Computed values

orthorhombic SrSnO3 in Pnma, (120) facet | DFT-PBEsol | surface energy: 1.4 J m⁻²
Kr in P6_3/mmc | DSH | theoretical direct band gap: 12.47 eV [experiment: Kr (solid, Fm-3m): band gap 11.7 eV (from Wannier series limit, n=2 and 3 lines, optical exciton series)]
Cs3Sb2Br3Cl6 in P-3m1 | r²SCAN+rVV10 | energy above the convex hull: 13 meV/atom | cohesive energy (E_coh): 3.03 eV/atom | density: 3.78 g/cc | SOC-corrected formation energy: -1.574 eV/atom
In2 Mn1 Pd3 in Cmmm | DFT (r2SCAN) | DOS at EF: 0.31 per eV per atom
Sr4P2O in Cmce | r²SCAN+rVV10 shifted to the HSE06 gap | static refractive index n(0): 2.50 | electronic part of the relative permittivity (εel): 6.24 | optical constant n at 589 nm: 2.93 | double refraction at long wavelengths: 0.100 | Δn(589 nm): 0.382 | direct absorption onset at α = 1 μm⁻¹: 2.08 eV
GaSi3C3N in Pm | DFT (r2SCAN) (remark: signs depend on the cell's orientation) | d31: -0.1 pC/N | d32: 0.2 pC/N | d33: -0.5 pC/N | d35: -0.7 pC/N
TiTeSe in P2/m | r²SCAN+rVV10 | mean net atomic charge of Ti from Bader analysis: 1.59 e | mean net atomic charge of Te from Bader analysis: -0.66 e | mean net atomic charge of Se from Bader analysis: -0.93 e
wurtzite ZnSe in P6_3mc, uniaxial [11-20] strain of +3%, laterally clamped | GLLB-SC | theoretical direct band gap: 2.046 eV [experiment: unstrained ZnSe (wurtzite, P63mc): band gap 2.8 eV (0 K, direct)]
Ru3 Si5 Y2 in Ibam | DFT (r2SCAN) | plasma frequency: 1.60 eV | Fermi velocity vF (rms): 3.41 ×10⁵ m/s | ρ0λ product: 70.0 ×10⁻¹⁶ Ω m² | smallest principal plasma frequency: 1.06 eV | maximum plasma energy ħω_p: 2.10 eV | product of resistivity and electron mean free path along the most favourable axis: 45.1 ×10⁻¹⁶ Ω m²
BaAuSi in Pmma | DFT-PBEsol (remark: doubtful) | mean density of states in a window of roughly ±0.2 eV centred on EF: 0.419 states/eV per atom
Mo1 Se4 W1 in R3m, fixed WMoS4 cell | TASK | theoretical direct band gap: 1.921 eV [experiment: unstrained Mo1 Se4 W1 (alloy, P63/mmc): smallest direct gap 1.56 eV (optical absorption at room temperature)]
Co2FeRhSe6 in R3 | DFT (r2SCAN) | Bader volume averaged over Co sites: 10.6 Å³ | Bader volume averaged over Fe sites: 10.5 Å³ | Bader volume averaged over Rh sites: 15.4 Å³ | Bader volume averaged over Se sites: 21.1 Å³
O6 Pd1 Sr1 Te1 in P312, at T = 300 K | DFT (r2SCAN) | phonon thermal conductivity: 9.9 W m⁻¹ K⁻¹ | phonon thermal conductivity of the isotopically pure crystal: 10 W m⁻¹ K⁻¹ | κph with boundary scattering for 100 nm grains: 6.7 W m⁻¹ K⁻¹ | phononic thermal diffusivity: 4.5 mm²/s | volumetric heat capacity at constant volume: 2.18 MJ/(m³ K) | heat-capacity-weighted anharmonic phonon linewidth as a percentage of frequency: 0.75
Ag1 Nb1 Rb2 S4 in Fddd | r²SCAN+rVV10 | K/G: 2.08 | longitudinal sound velocity vL: 3.06 km s⁻¹ | transverse speed of sound: 1.66 km s⁻¹ | average speed of sound: 1.85 km s⁻¹ | Debye temperature TD: 179 K | glass limit of κ_lat: 0.38 W m⁻¹ K⁻¹
O3 Pb1 Zr1 in R-3c, free carriers (electrons) | r²SCAN + spin-orbit coupling | Seebeck coefficient S at T = 600 K and doping concentration 1e+18 cm⁻³: -611 uV/K | Seebeck coefficient S at T = 600 K and doping concentration 1e+19 cm⁻³: -414 uV/K | Seebeck coefficient S at T = 600 K and doping concentration 1e+20 cm⁻³: -227 uV/K | Seebeck coefficient S at T = 600 K and doping concentration 1e+21 cm⁻³: -97 uV/K
Fe6OF11 in Cm | r²SCAN+U shifted to the HSE06 gap | index of refraction along b at a wavelength of 589 nm: 1.62 | principal refractive index at 589 nm (axis inclined 8° to c): 1.64 | refractive index at 589 nm nearly normal to the bc plane: 1.79
As2 Cs1 Np1 O8 in P-3 | DFT (r2SCAN) | atomic volume: 19 Å3/atom
CoGa2Se4 in P-3m1 | r²SCAN+rVV10 | wavelength of the dip in R(λ): 660 nm | reflectivity at the dip wavelength: 25 %
Ge2 Rh1 Ti2 in P4/mbm | DFT (r2SCAN) | E_form: -0.7 eV/atom
Ca4 N4 Zr1 in C2/c | r²SCANh | E_form: -1.3 eV/atom
B7 Na3 O12 in P-1 | DFT (r2SCAN) | conduction-band Fröhlich electron–phonon coupling constant: 2.82 | electron polaron binding energy: 218 meV | e⁻ polaron eff. mass: 1.2 mₑ | Fröhlich coupling constant α for holes: 11.3 | average longitudinal optical (LO) phonon energy: 74 meV
Cs4BaSr3Bi4 in I-42m, -0.8% biaxial strain in the (001) plane | hybrid DFT (HSE06) | unit-cell edge length a: 8.241 Å | cell parameter along the c axis: 18.22 Å | density: 4.746 g/cc | mean nearest-neighbour (NN) spacing: 3.578 Å | shortest Ba nearest-neighbour distance: 3.491 Å | d_max from Ba to its first coordination shell: 3.491 Å
Lu1 Ni2 O4 in Fd-3m | r²SCAN+U | unscreened intraband plasma energy: 1.65 eV | lowest plasmon energy: 1.24 eV | extent of the optically clear region above the plasmon energy: 0.35 eV | solar energy absorption of an opaque layer: 71 % | daylight transmission at 10 nm thickness: 71 % | interband ε2 averaged over 800–2500 nm: 4.2
Al1 B1 Cu2 Se4 in I-4, (101) facet | r²SCAN+rVV10 | surface energy: 0.5 J m⁻²